At the PBEsol+DMFT level, VTiZr2N4 in P3m1 shows a linear specific heat coefficient γ of 14.256 mJ/(mol K²).
According to r2SCAN meta-GGA, YSc6Se8 in Fm-3m has an energy above the convex hull of 24 meV per atom, an atomization energy per atom of 5.15 eV/atom, a DOS at the Fermi level of 0.45 per eV per atom, a Sommerfeld constant without mass enhancement of 15.9 mJ/(mol K²) and a mass density of 5.03 g/cm³.
At the r2SCAN meta-GGA level, Ga3ZnIr4La2 in P-4m2 shows an energy above the convex hull of 3 meV per atom, an atomization energy per atom of 5.40 eV/atom, a DOS at the Fermi level of 0.39 per eV per atom, a Sommerfeld constant without mass enhancement of 9.3 mJ/(mol K²), a mass density of 11.65 g/cm³ and a formation enthalpy with spin-orbit coupling of -0.749 eV/atom.
At the r2SCAN meta-GGA level, InPd4Ba2As3 in P-4m2 shows an energy above the convex hull of 74 meV per atom, an atomization energy per atom of 3.94 eV/atom, a DOS at the Fermi level of 0.60 per eV per atom, a Sommerfeld constant without mass enhancement of 14.2 mJ/(mol K²) and a mass density of 7.92 g/cm³.
According to r2SCAN meta-GGA, In2Zr4BN in P-3m1 has an energy above the convex hull of 70 meV per atom, an atomization energy per atom of 5.69 eV/atom, a DOS at the Fermi level of 0.38 per eV per atom, a Sommerfeld constant without mass enhancement of 7.12 mJ/(mol K²) and a mass density of 6.90 g/cm³.
At the r2SCAN+U level, PuNiAgO6 in P-31c shows an energy above the convex hull of 220 meV per atom, a DOS at the Fermi level of 0.13 per eV per atom, a Sommerfeld constant without mass enhancement of 2.79 mJ/(mol K²), a mass density of 7.76 g/cm³ and a Fermi-level DOS including spin-orbit effects of 0.17 per eV per atom.
At the r2SCAN meta-GGA level, Cu2SrO3 in Cmmm shows a phonon entropy at 50 K of 9.6 J/(mol K), a phonon entropy at 100 K of 37.8 J/(mol K), a phonon entropy at 200 K of 95.4 J/(mol K), a phonon entropy at 298 K of 141.6 J/(mol K), a phonon entropy at 600 K of 235.8 J/(mol K) and a phonon entropy at 1000 K of 309.6 J/(mol K).
At the PBEsol+DMFT level, V3CP in Cmcm shows a linear specific heat coefficient γ of 11.450 mJ/(mol K²).
At the r2SCAN meta-GGA level, Nb0.7Ge0.3 metallic glass (remark: a learned potential made the glass) shows a vibrational entropy (300 K) of 3.94 k_B per atom and a ZPVE of 32.2 meV per atom.
At the r2SCAN meta-GGA level, MoCa3N3 in Cmcm shows a phonon entropy at 50 K of 7.0 J/(mol K), a phonon entropy at 100 K of 35.0 J/(mol K), a phonon entropy at 200 K of 100.8 J/(mol K), a phonon entropy at 298 K of 154.7 J/(mol K), a phonon entropy at 600 K of 264.6 J/(mol K) and a phonon entropy at 1000 K of 350.7 J/(mol K).
At the r2SCAN+rVV10 level, a-La0.52Nb0.48O1.98 (remark: a learned potential made the glass) shows a vibrational entropy (300 K) of 2.71 k_B per atom and a ZPVE of 62.5 meV per atom.
According to r2SCAN meta-GGA, AlRu2Ce2 in Cmce has an energy above the convex hull of 67 meV per atom, an atomization energy per atom of 5.35 eV/atom, a DOS at the Fermi level of 1.17 per eV per atom, a Sommerfeld constant without mass enhancement of 13.75 mJ/(mol K²) and a mass density of 8.26 g/cm³.
At the r2SCAN meta-GGA level, α-bismuth oxide (Bi2O3) in P2_1/c shows a heat capacity at constant volume (50 K) of 33.0 J/(mol K), a heat capacity at constant volume (100 K) of 60.5 J/(mol K), a heat capacity at constant volume (200 K) of 93.0 J/(mol K), a heat capacity at constant volume (298 K) of 107.0 J/(mol K), a heat capacity at constant volume (600 K) of 119.5 J/(mol K) and a heat capacity at constant volume (1000 K) of 123.0 J/(mol K). Experiment gives it a heat capacity of 114 J/(mol K) (298.15 K, evaluated compilation).
At the r2SCAN+U level, VSrO3 in P2_1/m shows a heat capacity at constant volume (50 K) of 17.0 J/(mol K), a heat capacity at constant volume (100 K) of 44.5 J/(mol K), a heat capacity at constant volume (200 K) of 79.0 J/(mol K), a heat capacity at constant volume (298 K) of 96.5 J/(mol K), a heat capacity at constant volume (600 K) of 115.5 J/(mol K) and a heat capacity at constant volume (1000 K) of 121.5 J/(mol K).
According to PBEsol+DMFT, a nanosheet of VTi3Te8 in R-3m (2 layers) has a linear specific heat coefficient γ of 42.73 mJ/(mol K²).
At the r2SCAN meta-GGA level, ordered TiGe1.5Si0.5 in C222_1 shows a heat capacity at constant volume (50 K) of 12.6 J/(mol K), a heat capacity at constant volume (100 K) of 39.0 J/(mol K), a heat capacity at constant volume (200 K) of 61.8 J/(mol K), a heat capacity at constant volume (298 K) of 68.4 J/(mol K), a heat capacity at constant volume (600 K) of 73.2 J/(mol K) and a heat capacity at constant volume (1000 K) of 74.1 J/(mol K).
According to r2SCAN+rVV10, MnBa2S3 in Pnma has a phonon entropy at 50 K of 25.2 J/(mol K), a phonon entropy at 100 K of 75.0 J/(mol K), a phonon entropy at 200 K of 156.0 J/(mol K), a phonon entropy at 298 K of 210.6 J/(mol K), a phonon entropy at 600 K of 311.4 J/(mol K) and a phonon entropy at 1000 K of 387.6 J/(mol K).
At the r2SCAN meta-GGA level, Bi3Pd5 in Cmcm shows an energy above the convex hull of 57 meV per atom, an atomization energy per atom of 3.64 eV/atom, a DOS at the Fermi level of 0.52 per eV per atom, a Sommerfeld constant without mass enhancement of 9.84 mJ/(mol K²), a mass density of 12.45 g/cm³ and a formation enthalpy with spin-orbit coupling of -0.149 eV/atom.
According to r2SCAN meta-GGA, In8PtO8 in Fm-3m has a heat capacity at constant volume (50 K) of 85 J/(mol K), a heat capacity at constant volume (100 K) of 185 J/(mol K), a heat capacity at constant volume (200 K) of 304 J/(mol K), a heat capacity at constant volume (298 K) of 357 J/(mol K), a heat capacity at constant volume (600 K) of 405 J/(mol K) and a heat capacity at constant volume (1000 K) of 416 J/(mol K).
According to r2SCAN+U, SrMnTeO6 in P312 has a heat capacity at constant volume (50 K) of 24.3 J/(mol K), a heat capacity at constant volume (100 K) of 63.0 J/(mol K), a heat capacity at constant volume (200 K) of 124.2 J/(mol K), a heat capacity at constant volume (298 K) of 162.9 J/(mol K), a heat capacity at constant volume (600 K) of 205.2 J/(mol K) and a heat capacity at constant volume (1000 K) of 216.9 J/(mol K).
According to PBEsol+DMFT, TiPS in Immm has a linear specific heat coefficient γ of 0.927 mJ/(mol K²).
According to r2SCAN meta-GGA, Ni11Zr9 in I4/m has an energy above the convex hull of 89 meV per atom, an atomization energy per atom of 5.48 eV/atom, a DOS at the Fermi level of 0.58 per eV per atom, a Sommerfeld constant without mass enhancement of 27.4 mJ/(mol K²) and a mass density of 7.68 g/cm³.
According to r2SCAN, harmonic, at constant volume, AlGa2N3 in Cmc2_1 has a harmonic vibrational heat capacity at 298 K calculated with r2SCAN of 99.6 J/(mol K).
According to r2SCAN meta-GGA, Ga2Zn6Mn in C2/m has an energy above the convex hull of 58 meV per atom, an atomization energy per atom of 1.98 eV/atom, a DOS at the Fermi level of 0.26 per eV per atom, a Sommerfeld constant without mass enhancement of 5.58 mJ/(mol K²) and a mass density of 7.42 g/cm³.